Computed values

SrAl2Si2O8 (C2/c); r2SCAN meta-GGA; volume per atom: 14 Å3/atom
YbVO4 (I41/amd, No. 141); HSE06 hybrid DFT; volume per atom: 13 Å3/atom [measured: volume 12.87 Å³/atom (diffraction)]
Bi12HfO20 (P1, No. 1); r2SCAN meta-GGA; volume per atom: 17 Å3/atom
BeSnP2 (P-4m2, No. 115); r2SCAN meta-GGA; volume per atom: 20 Å3/atom
Hf2TaB6 (P6/mmm, No. 191); HSE06 hybrid DFT; volume per atom: 10 Å3/atom
Au3VS2Te2 (Cmm2, No. 35); GGA-PBEsol; volume per atom: 26 Å3/atom
Pd9Zn2Sb (P4/mmm, No. 123); r2SCAN meta-GGA; volume per atom: 15 Å3/atom
NaSbS2 (R3m, No. 160); GGA-PBEsol; volume per atom: 23 Å3/atom [measured: NaSbS2 (P-1): volume 23.95 Å³/atom (diffraction)]
Sc2.5Zr2.5Sn3 (P63/mcm), random alloy; r2SCAN meta-GGA; volume per atom: 23 Å3/atom
HfTaZr2Ge2 (P4mm, No. 99); GGA-PBEsol; volume per atom: 18 Å3/atom
Ni2MnGa (Fm-3m); r2SCAN meta-GGA; volume per atom: 12 Å3/atom
Ti2Ir (Fd-3m, No. 227); GGA-PBEsol; volume per atom: 16 Å3/atom
rhombohedral BaTiO3 (R3m); rigid-ion Morse (force field) (remark: doubtful); volume per atom: 13 Å3/atom [measured: volume 12.85 Å³/atom (diffraction)]
Cu7Pb (Fm-3m, No. 225); SevenNet-0 (machine-learned potential); volume per atom: 14 Å3/atom
Bi2Sb2S3 (R-3m, No. 166), nonmagnetic calculation; r2SCAN+D4; volume per atom: 28 Å3/atom
Ta2V3W6 (C2/m); r2SCAN meta-GGA; volume per atom: 16 Å3/atom
B7P2Bi3Sb2 (R3m), at 7.5 GPa; SevenNet-l3i5 (machine-learned potential); volume per atom: 16 Å3/atom
Pt3Ge (I4/mcm, No. 140), at 3 GPa; r2SCAN meta-GGA; volume per atom: 15 Å3/atom
KAgAu2F8 (I-4, No. 82); r2SCAN meta-GGA; volume per atom: 15 Å3/atom
K2MnPO3F4 (P21/c, No. 14); r2SCAN+U; volume per atom: 16 Å3/atom [measured: volume 14.96 Å³/atom (293 K, diffraction)]
LaRhTe (P3m1, No. 156); r2SCAN meta-GGA; volume per atom: 25 Å3/atom
Ti4RhPd (Cmmm, No. 65); r2SCAN meta-GGA; volume per atom: 16 Å3/atom
ScNiSi3 (Cmmm, No. 65); r2SCAN meta-GGA; volume per atom: 15 Å3/atom
YIrAl (Pnma); revTPSS; volume per atom: 19 Å3/atom
MgAg2GeSe4 (I-42m, No. 121); GGA-PBEsol; volume per atom: 25 Å3/atom
Cu2Ga2TeS3 (C2, No. 5); r2SCAN+rVV10; volume per atom: 20 Å3/atom
AgC2Sb (C2/m, No. 12); r2SCAN+rVV10; volume per atom: 16 Å3/atom
RbTaF6 (R-3m, No. 166); GGA-PBEsol; volume per atom: 18 Å3/atom
YSc2Hf3C5N (P1, No. 1); GGA-PBEsol; volume per atom: 13 Å3/atom
CsY(CO3)2 (C2/c, No. 15); r2SCAN meta-GGA; volume per atom: 14 Å3/atom
Y1.25Zr3.75Si3 (P63/mcm, No. 193), chemically disordered alloy; r2SCAN meta-GGA; volume per atom: 20 Å3/atom
ZnTiF6 (P-31c); r2SCAN meta-GGA; volume per atom: 12 Å3/atom